Within PBEsol0+SOC, ZnPb3Sn2Te6 (C2/m) is found to have a calculated smallest direct gap of 0.796 eV.
Within HSE06, Cs2Li4BiSb (Pmm2) is found to have a calculated smallest direct gap of 1.104 eV.
Cu2ZnI4 (I-42m) was studied in DSH, where its calculated smallest direct gap equals 4.219 eV. As measured, Cu2ZnI4 (I-42m) has a band gap of 3.1 eV (film, optical absorption).
chalcopyrite zinc silicon arsenide was studied in HSE06, where its calculated smallest direct gap equals 1.799 eV. When it is measured, the smallest direct gap is 2.12 eV (chalcopyrite, 300 K, A transition, pseudodirect material).